{"compound": "HfPdGe", "space_group": "F-43m", "method": "MS2", "volume [Å^3/atom]": 18.6}
{"compound": "tetragonal barium tungstate", "method": "HSE06", "remark": "without LO-TO splitting", "top zone-centre optical mode [cm-1]": 960, "experiment": "highest zone-centre phonon 924 cm⁻¹ (scheelite, tetragonal, powder, Raman)"}
{"compound": "cubic perovskite lithium barium hydride", "method": "r²SCAN", "E above hull [meV/atom]": 0.0, "cohesion energy [eV/atom]": 2.75, "calculated density [g/cc]": 3.82, "experiment": "density 3.756 g/cm³ (perovskite, X-ray powder diffraction)"}
{"compound": "CuAlSnSe4", "space_group": "I-4", "system": "conduction electrons", "method": "HSE06 with spin–orbit coupling", "max. power factor/τ (Seebeck magnitude ≥ 100 μV/K, T = 300 K) [×10¹⁰ W/(m K² s)]": 1.9}
{"compound": "ordered Zr0.25Ti0.75", "space_group": "Cmcm", "method": "r²SCAN", "CIELAB lightness L*": 83, "CIELAB red-green coordinate a*": 0.00, "CIELAB b* (+ yellow, − blue)": 3, "chroma (C*ab)": 3}
{"compound": "ordered ZnTe0.5S0.5", "space_group": "Pna2_1", "method": "r2SCANh", "net magnetization [μ_B/atom]": 0.00}
{"compound": "neodymium phosphate (NdPO4)", "space_group": "P2_1/c", "method": "r2SCAN0", "remark": "4f levels left out", "computed band gap [eV]": 8.71}
{"compound": "LiSrYS3", "space_group": "C2/m", "method": "r²SCAN", "EFG tensor eigenvalue Vzz for Li [×10²¹ V/m²]": -0.127, "η of the EFG at Li": 0.22, "Li quadrupolar coupling constant CQ (absolute value) [MHz]": 0.123, "highest NQR transition frequency for Li [MHz]": 0.062, "EFG tensor eigenvalue Vzz for Sr [×10²¹ V/m²]": 3.28, "η of the EFG at Sr": 0.03}